We ran r2SCAN on Hf2MoZn2 (space group Cmmm) and found that its compression modulus is 129 GPa.
We ran r²SCAN+rVV10 on PdPt3In2Te6 (space group P-3m1) and found that its compression modulus is 60 GPa.
When HfGeO4 (space group I41/a) is calculated with r2SCAN, the compression modulus is 238 GPa. In the lab, it shows a bulk modulus of 242 GPa (high-pressure angle-dispersive powder X-ray diffraction).
When MnIr4Ga3 (space group Pmmm) is calculated with r2SCAN, the compression modulus is 240 GPa.
When In4SbAs3 (space group P-43m) is calculated with r²SCAN+rVV10, the compression modulus is 56 GPa.
We ran BEEF-vdW, Reuss's bound, as under hydrostatic pressure on LaPO4 (space group P21/c) and found that its compression modulus is 96 GPa. Measurements on it find a bulk modulus of 117 GPa (polycrystal).
We ran r2SCAN on CuIrS2 (space group C2/m) and found that its compression modulus is 123 GPa.
When AgIn2Ga3S4Se4 (space group P2) is calculated with PET-OMat-S (machine-learned potential), the compression modulus is 32 GPa.